Values from experiment

[measured] VCu3Te4 (P-43m, Z = 1, powder): unit cell volume = 201.1 Å³
[measured] HfRe2 (C14, P63/mmc, 12 atoms per cell): unit cell volume = 205 Å³
[measured] PbMoO4 (scheelite-type tetragonal, I41/a, 24 atoms per cell, single crystal, 296 K, single-crystal XRD): unit cell volume = 357.4 Å³
[measured] Ba3SrNb2O9 (P63/m, Z = 2, diffraction): unit cell volume = 490.7 Å³
[measured] NH4H2AsO4 (H2_2 (KH2PO4 type), I-42d, 48 atoms per cell): unit cell volume = 462.5 Å³
[measured] VPb2O2F5 (P-1, 20 atoms per cell, 100 K, diffraction): unit cell volume = 287.1 Å³
[measured] SrRu4Sb12 (Im-3, 34 atoms per cell, powder, X-ray diffraction): unit cell volume = 801.5 Å³
[measured] LiInAg2 (Fm-3m, Z = 4, diffraction): unit cell volume = 283.5 Å³